DFT results

With DFT (r2SCAN), we obtain for full-Heusler Pd2LiGe (uniaxially strained by -3% along [001], zero transverse strain) a density of states N(E) averaged over approximately EF ± 0.2 eV of 0.411 states/eV per atom, an avg. Fermi velocity vF of 7.626 10⁵ m/s, a Drude plasma energy ħω_p averaged over directions of 7.430 eV, an ab-plane unscreened plasma frequency of 7.660 eV, a Drude plasma energy ħω_p along the c axis of 6.946 eV and a direction-averaged ρλ of 7.680 10⁻¹⁶ Ω m².
Calculations on CsBr2Cl (R3m, rhombohedral) with an independent-particle absorption spectrum (r²SCAN+rVV10, shifted to HSE06's gap) yield a birefringence at 589 nm of 1.066 and a calculated energy of the absorption threshold above the fundamental gap of 0.27 eV.
Calculations on Ni2K5O6 (C2/m, monoclinic) with DFT (r2SCAN) yield a maximum magnetic moment on an individual atom of 1.84 μB, a magnetisation μ0M of 0.00 T and a lowest energy among non-FM spin configurations, referenced to FM of -2 meV per magnetic atom.
With DFT-LDA, we obtain for Ag3RbCl4 (Pm-3m, cubic) an average volume per atom of 22.1 Å^3/atom.
With MACE-MPA-0+D3(BJ) (machine-learned potential), we obtain for a sheet of InTe (P-6m2, hexagonal) (layer count 3) a cleavage energy Ecl of 0.30 J m⁻².
Calculations on Mo2WTe2O15 (Cc, monoclinic) with DFT (r2SCAN) yield an average volume per atom of 12.2 Å^3/atom.
Calculations on Mg3K2SiAs4 (C222, orthorhombic) with hybrid DFT (HSE06) yield a calculated direct band gap of 2.02 eV.
Calculations on AlScN2 (P3m1, trigonal) with hybrid DFT (HSE06) yield a calculated direct band gap of 4.657 eV.
With DFT (r2SCAN), we obtain for Fe2MnGe (Fm-3m) a mass density of 8.18 g/cc, a formation energy ΔEcp relative to the most competing phases of 132 meV atom⁻¹, an energy of cohesion of 4.10 eV atom⁻¹ and a DOS at the Fermi level of 0.58 per eV per atom.
With DFT (r2SCAN), we obtain for WTiLi2O6 (R3, rhombohedral) a mass density of 5.68 g/cc, a formation energy ΔEcp relative to the most competing phases of 11 meV atom⁻¹ and an energy of cohesion of 5.97 eV atom⁻¹.
As measured, GaCuSe2 (I-42d) has a volume of 21.76 Å³/atom (293 K, diffraction). With r²SCANh, we obtain for chalcopyrite GaCuSe2 (I-42d, tetragonal) an average volume per atom of 21.8 Å^3/atom.
Calculations on SrBaSb (I4/mmm, tetragonal) with r²SCAN+rVV10 yield a formation energy per atom of -1.12 eV atom⁻¹.
With DFT (r2SCAN), we obtain for CuRhRuNb (P4mm, tetragonal) (using the NbRuRhAl cell parameters) a basal-plane ρλ of 10.85 10⁻¹⁶ Ω m² and a ρ × λ parallel to the c axis of 33.85 10⁻¹⁶ Ω m².
Calculations on CuKCO3 (P2_1/m, monoclinic) with r²SCAN+rVV10 yield a calculated electronic band gap of 2.18 eV.
Calculations on HfOs (Pm-3m) with DFT (PBEsol) yield a Poisson's ratio (Hill) of 0.280, a longitudinal sound speed in the polycrystalline material of 4.754 km/s, a transverse sound velocity vt of the polycrystalline aggregate of 2.629 km/s, a Debye temperature ΘD from the average sound velocity of 341.3 K and an avg. Fermi velocity vF of 8.226 10⁵ m/s.
Measurements on BN (phase not stated) find a formation enthalpy of -254.4 kJ/mol (298 K). Calculations on BN (Fmm2, orthorhombic) with r²SCAN+rVV10 yield a formation energy per atom of -1.41 eV atom⁻¹.
Calculations on rock-salt CaSe (+3% [001] uniaxial strain) with MACE-MPA-0+D3(BJ) (machine-learned potential) yield an elastic strain energy of 7.375 meV atom⁻¹ and a σ (uniaxial, tension positive) of 2.907 GPa.
Calculations on ZnCdBeTe3 (P3m1, trigonal) with PET-OMAD-S (machine-learned potential) yield an average volume per atom of 28.0 Å^3/atom.
With PET-OMat-S (machine-learned potential), we obtain for Al2AsSb (P-4m2, tetragonal) (remark: without LO-TO splitting) a top zone-centre optical mode of 349 cm^-1.
Calculations on IrRu3 (P6_3/mmc, hexagonal) with DFT (r2SCAN) yield a shear modulus G of 199 GPa and a Young's modulus of 503 GPa.
Calculations on NbTiCoO6 (R3, rhombohedral) (NM calculation) with r²SCAN+U yield an average volume per atom of 11.0 Å^3/atom.
Calculations on SnGd2O2I4 (I4/mmm, tetragonal) with r²SCAN+rVV10 yield a quadrupolar splitting (QS) of tin-119 of 0.16 mm/s.
Calculations on Sn2In2Pt6B (R-3m, rhombohedral) with DFT (r2SCAN) yield a mass density of 13.46 g/cc, a formation energy ΔEcp relative to the most competing phases of 114 meV atom⁻¹, an energy of cohesion of 5.12 eV atom⁻¹ and a DOS at the Fermi level of 0.33 per eV per atom.
Calculations on a neutral tellurium-on-indium antisite (Te(In)) in InBTeF4 (F-43m, cubic) (28-atom supercell, elemental reference states) with PW91 (remark: doubtful: it includes the strain energy of another functional's geometry) yield a ΔEf of 1.16 eV.
Calculations on K4GeSi2Te6 (C2, monoclinic) with DFT (r2SCAN) yield a formation energy per atom of -0.72 eV atom⁻¹.
Calculations on eta-Ti3N2 (R-3m, rhombohedral) with DFT (r2SCAN) yield a calculated electronic band gap of 0.00 eV.
With r²SCAN, of the electrons alone, at long wavelengths, we obtain for InOOH-type ScO2H an index of refraction of 1.953 and a birefringence of 0.059.
With r²SCAN+rVV10, we obtain for Td-WTe2 a layer exfoliation energy of 20.8 meV/Å^2.
When NbB2 (P6/mmm) at ambient pressure is measured, the Debye temperature is 701 K. With PET-OMAD-S (machine-learned potential), we obtain for hexagonal NbB2 (under 6 GPa) a second-order elastic constant C44 of 236.7 GPa, a Poisson's ratio (Hill) of 0.190, a longitudinal sound speed in the polycrystalline material of 8.634 km/s, a transverse sound velocity vt of the polycrystalline aggregate of 5.343 km/s and a Debye temperature ΘD from the average sound velocity of 846.6 K.
Calculations on the (0 1 0) facet of Nb2AsP (Imm2, orthorhombic) (3.4-Å-thick slab) with DFT (PBEsol) (remark: doubtful: the gap is so narrow that the bands may be crossed or inverted) yield a calculated electronic band gap of 0.06 eV.
With DFT-LDA, we obtain for CdTe (+3% (001) biaxial strain, out-of-plane dimension fixed) a lowest zone-center optical phonon frequency (negative if imaginary) of 132.6 cm^-1.
Experimentally, CoLaO3 (perovskite, R-3c) has a density of 7.3 g/cm³ (from unit-cell volume). Calculations on CoLaO3 (R-3c, rhombohedral) (NM calculation) with r²SCAN+U yield a mass density of 7.40 g/cc.